Al1 C1 N1 Zr3 (P-3m1, trigonal)
functional: GGA-PBEsol
remark: without LO-TO splitting
highest-frequency Γ mode without LO–TO splitting: 611 cm⁻¹

ordered Cd0.75Hg0.25Te (R3m, rhombohedral), under 2 GPa pressure
functional: PET-MAD-S 1.6 (machine-learned potential)
remark: without LO-TO splitting
highest-frequency Γ mode without LO–TO splitting: 166 cm⁻¹

γ-cesium lead triiodide (Pnma, orthorhombic), -0.5% biaxial strain parallel to (001)
functional: MACE-MPA-0 (machine-learned potential)
remark: without LO-TO splitting
highest-frequency Γ mode without LO–TO splitting: 125 cm⁻¹

4H-silicon carbide, initial space group P63mc
functional: r²SCAN
remark: without LO-TO splitting
highest-frequency Γ mode without LO–TO splitting: 928 cm⁻¹
experiment: SiC (3-layer polytype, F-43m): highest zone-centre phonon 795 cm⁻¹ (Raman)

Mg1 Se1 Te1 Zn1 (I212121, orthorhombic), under 8 GPa pressure
functional: GGA-PBEsol
remark: without LO-TO splitting
highest-frequency Γ mode without LO–TO splitting: 339 cm⁻¹

magnesium acetylide (P42/mnm, tetragonal)
functional: r2SCAN+rVV10
remark: without LO-TO splitting
highest-frequency Γ mode without LO–TO splitting: 1977 cm⁻¹

wurtzite MgTe (P63mc), +0.75% biaxial strain in the (0001) plane
functional: GGA-PBEsol
remark: without LO-TO splitting
highest-frequency Γ mode without LO–TO splitting: 257 cm⁻¹

dimanganese nitride (P63/mmc, hexagonal), +3.6% biaxial strain parallel to (0001)
functional: GGA-PBEsol
remark: without LO-TO splitting
highest-frequency Γ mode without LO–TO splitting: 540 cm⁻¹

YMn7O12 (Im-3)
functional: r2SCAN+U
remark: has imaginary modes; without LO-TO splitting
highest-frequency Γ mode without LO–TO splitting: 587 cm⁻¹

Cs2VI3F (Immm), +3% uniaxial strain along [010]
functional: HSE
remark: without LO-TO splitting
highest-frequency Γ mode without LO–TO splitting: 262 cm⁻¹

SrMgAu2Si2 (P-3m1), on the lattice of SrMgCu2Si2
functional: GGA-PBEsol
remark: without LO-TO splitting
highest-frequency Γ mode without LO–TO splitting: 359 cm⁻¹

Rh2O3(II)-type indium(III) oxide, uniaxially strained by +0.75% along [010]
functional: GGA-PBEsol
remark: without LO-TO splitting
highest-frequency Γ mode without LO–TO splitting: 596 cm⁻¹
experiment: unstrained In2O3 (cubic bixbyite, Ia-3): highest zone-centre phonon 628 cm⁻¹ (powder, 300 K, Raman scattering)

molybdenum(VI) oxide (P63, hexagonal), +1.2% biaxial strain parallel to (10-10)
functional: GGA-PBEsol
remark: without LO-TO splitting
highest-frequency Γ mode without LO–TO splitting: 964 cm⁻¹
experiment: unstrained MoO3 (Pnma): highest zone-centre phonon 996 cm⁻¹ (298 K, b_u Mo-O stretch, infrared)

YCuO3 (yttrium copper oxide) (Pbcm, orthorhombic)
functional: r²SCAN
remark: without LO-TO splitting
highest-frequency Γ mode without LO–TO splitting: 711 cm⁻¹

ordered Hg0.75Cd0.25Te (P-43m, cubic)
functional: GGA-PBEsol
remark: without LO-TO splitting
highest-frequency Γ mode without LO–TO splitting: 144 cm⁻¹

Mg30CdZnO32 (magnesium cadmium zinc oxide) (P4/mmm, tetragonal)
functional: r²SCAN
remark: without LO-TO splitting
highest-frequency Γ mode without LO–TO splitting: 649 cm⁻¹

Cd1 Na2 Se4 Si1 (I-42m, tetragonal)
functional: PBEsol+D4
remark: without LO-TO splitting
highest-frequency Γ mode without LO–TO splitting: 398 cm⁻¹

intermetallic Zr2NbIr2 (Immm, orthorhombic)
functional: GGA-PBEsol
remark: without LO-TO splitting
highest-frequency Γ mode without LO–TO splitting: 237 cm⁻¹

Cu2FeSnS4 (I-42m)
functional: r²SCAN
remark: without LO-TO splitting
highest-frequency Γ mode without LO–TO splitting: 335 cm⁻¹
experiment: Cu2FeSnS4 (I-42m): highest zone-centre phonon 350 cm⁻¹ (nanostructure, 295 K, far-infrared reflectivity)

ordered Sb2Se0.5Te2.5 (C2/m, monoclinic)
functional: PET-OMat-S (machine-learned potential)
remark: without LO-TO splitting
highest-frequency Γ mode without LO–TO splitting: 167 cm⁻¹

intermetallic RuCuAl (P-3m1, trigonal)
functional: HSE
remark: without LO-TO splitting
highest-frequency Γ mode without LO–TO splitting: 348 cm⁻¹

Y4FeRuNi2 (I4/mmm), -1.5% biaxial strain in the (110) plane
functional: r²SCAN
remark: without LO-TO splitting
highest-frequency Γ mode without LO–TO splitting: 226 cm⁻¹

PtTe2 (Pnnm)
functional: BEEF-vdW
remark: without LO-TO splitting
highest-frequency Γ mode without LO–TO splitting: 143 cm⁻¹

ZnCrO4 (C2/m)
functional: r²SCAN
remark: has imaginary modes; without LO-TO splitting
highest-frequency Γ mode without LO–TO splitting: 1015 cm⁻¹